Computed values

We ran r²SCAN+D3(BJ) on 3R-tantalum(IV) selenide (R3m) (at 4 GPa) and found that its lowest zone-centre optic mode frequency (negative when imaginary) is 148.3 cm^-1.
When Ru<sub>3</sub>CoNiAl<sub>5</sub> (P4mm) is calculated with AM05 (remark: doubtful: it includes the strain energy of another functional's geometry), the ΔE<sub>f</sub> is -0.65 eV/atom.
When diphosphorus trisulfide (P<sub>2</sub>S<sub>3</sub>) (P2<sub>1</sub>/c) is calculated with r²SCAN+rVV10, the ΔE<sub>f</sub> is -0.19 eV/atom. When P2S3 (phase not stated) is measured, the formation enthalpy is -19.2 kcal/mol (relative to white phosphorus).
When the (010) face of Au<sub>3</sub>Sb<sub>2</sub> (Ibam) (11.3 Å film) is calculated with HSE06 (remark: doubtful: it includes the strain energy of another functional's geometry), the E<sub>surf</sub> is 0.37 J m-2.
We ran r²SCAN+rVV10 on Cs2NaYCl6 (Fm-3m) and found that its highest phonon frequency ω<sub>max</sub> is 314 cm^-1, its highest longitudinal-optic mode frequency at the Brillouin zone centre is 314 cm^-1, its first moment of the normalized phonon density of states is 126 cm^-1, its equivalent Debye temperature for the first phonon frequency moment is 242 K, its maximum phonon gap is 33 cm^-1 and its phonon zero-point energy E<sub>ZP</sub> is 23.5 meV/atom.
When Rb<sub>3</sub>Cd<sub>2</sub>MnCl<sub>9</sub> (P-3m1) is calculated with r²SCAN+U+rVV10, the ΔE<sub>f</sub> is -1.80 eV/atom.
When C<sub>7</sub>H<sub>11</sub>Cl<sub>3</sub>O (P-1) is calculated with r²SCAN+rVV10, the DOS effective mass m<sub>d</sub>* of the conduction band is 9.1 m₀, the N<sub>c</sub> at room temperature is 6.9e+20 cm^-3, the CB1–CB2 separation is 0.00 eV, the effective mass of holes is 49 m₀, the valence band DOS mass is 16 m₀ and the valence band effective density of states N<sub>v</sub> at room temperature is 1.7e+21 cm^-3.
When Am2TaVO6 (P21/c) is calculated with r²SCAN+U, the DOS(E<sub>F</sub>) is 0.76 per eV per atom.
When ZrAu<sub>6</sub>Ga (C2/m) is calculated with r2SCAN, the absorption cross section per unit volume of a small sphere in water from 400 to 700 nm is 13 μm²/μm³ and the absorption cross section per unit volume of a small sphere in water from 700 to 1350 nm is 3.1 μm²/μm³.
When matlockite-type lead bromide fluoride is calculated with revTPSS, the V/N is 22.2 Å³/atom. Experimentally, PbBrF (P4/nmm) has a volume of 22.10 Å³/atom (diffraction).
We ran r²SCAN+rVV10 with HSE06 band edges on a Mg monovacancy in MgZnSe<sub>2</sub> (Pmn2<sub>1</sub>) and found that its unpaired electron count at charge +2 is 0.00, its unpaired electron count at charge -1 is 1 and its unpaired electron count at charge -2 is 0.00.
We ran r²SCAN+rVV10 on La<sub>6</sub>AsS<sub>5</sub> (C2/m) and found that its daylight transmission at 10 nm thickness is 80 %, its width of the hyperbolic region is 0.00 eV and its mean ε2 over 800–2500 nm (interband only, no Drude term) is 2.3.
When elpasolite caesium sodium bismuth chloride is calculated with WC, the calculated maximum gap around the Fermi energy is 3.618 eV and the calculated electronic gap between occupied and empty levels is 3.618 eV. In the lab, Cs2NaBiCl6 (Fm-3m) shows an optical gap of 3.42 eV (UV-vis absorption).
We ran PET-MAD-S 1.6 (machine-learned potential) on AgRbK<sub>2</sub>Cl<sub>4</sub> (P2/m) and found that its bulk modulus K is 19 GPa.
We ran PBEsol+SOC on Sc<sub>2</sub>HfZn<sub>6</sub> (P6/mmm) and found that its calculated bandgap is 0.00 eV.
When InGa<sub>2</sub>Al<sub>2</sub>P<sub>5</sub> (C222<sub>1</sub>) is calculated with HSE06, the energy difference ΔE with respect to the I-4m2 ordered configuration is -4.444 meV/atom.
We ran r2SCAN on Sc<sub>2</sub>AlGe<sub>2</sub> (P4/mbm) and found that its magnitude of C<sub>Q</sub>(Al) is 2.42 MHz, its highest Al NQR frequency is 0.726 MHz, its electric field gradient V<sub>zz</sub> at Ge is -9.28 ×10²¹ V/m², its electric field gradient asymmetry η at the germanium nucleus is 0.59, its magnitude of C<sub>Q</sub>(Ge) is 44.0 MHz and its highest Ge NQR frequency is 7.11 MHz.
We ran r2SCAN on RuRhPt<sub>2</sub> (R3m) and found that its modulus of elasticity in shear is 117 GPa, its E is 309 GPa, its Poisson's ratio is 0.32, its mass density is 17 g cm⁻³, its B is 284 GPa and its universal anisotropy index (5G_V/G<sub>R</sub> + K<sub>V</sub>/K<sub>R</sub> − 6) is 0.57.
When an In<sub>0.625</sub>Ga<sub>0.375</sub>Sb/In<sub>0.375</sub>Al<sub>0.625</sub>As<sub>0.5</sub>Sb<sub>0.5</sub> heterostructure, coherently strained to (001)-oriented In<sub>0.25</sub>Al<sub>0.75</sub>Sb is calculated with HSE06+SOC, the ΔE<sub>c</sub> (In<sub>0.375</sub>Al<sub>0.625</sub>As<sub>0.5</sub>Sb<sub>0.5</sub> relative to In<sub>0.625</sub>Ga<sub>0.375</sub>Sb) is 0.312 eV, the ΔE<sub>v</sub> (In<sub>0.625</sub>Ga<sub>0.375</sub>Sb relative to In<sub>0.375</sub>Al<sub>0.625</sub>As<sub>0.5</sub>Sb<sub>0.5</sub>) is 0.447 eV, the calculated bandgap of In<sub>0.625</sub>Ga<sub>0.375</sub>Sb is 0.177 eV and the calculated bandgap of In<sub>0.375</sub>Al<sub>0.625</sub>As<sub>0.5</sub>Sb<sub>0.5</sub> is 0.937 eV.
When K2FeAlB2P4O16(OH)2 (P1) is calculated with r²SCAN+U shifted to the HSE06 gap, the static index of refraction (electronic only) is 1.62, the optical dielectric constant is 2.62, the n(589 nm) is 1.64, the long-wavelength birefringence is 0.024, the Δn at 589 nm is 0.028 and the reciprocal dispersive power is 47.
When GdMo<sub>2</sub>Al<sub>4</sub> (I4/mmm) is calculated with r2SCAN, the V/N is 17.3 Å³/atom.
When a K monovacancy in benitoite-type KMgP<sub>3</sub>O<sub>9</sub> (in the growth that favours it most) is calculated with r²SCAN with HSE06 band edges (remark: further charges may be stable), the defect formation energy of the 0 charge state for E<sub>F</sub> at the valence band edge is 1.36 eV and the defect formation energy of the -1 charge state for E<sub>F</sub> at the valence band edge is 3.00 eV.
When VNi5P (P4/mmm) is calculated with PBEsol, the V/N is 11.2 Å³/atom.
We ran r²SCAN+rVV10 on CaLa<sub>6</sub>Se<sub>8</sub> (Fm-3m) and found that its lightness (L*) is 43, its a* coordinate in CIELAB color space is -5, its CIELAB b* (+ yellow, − blue) is 2 and its C* (CIELAB color) is 5.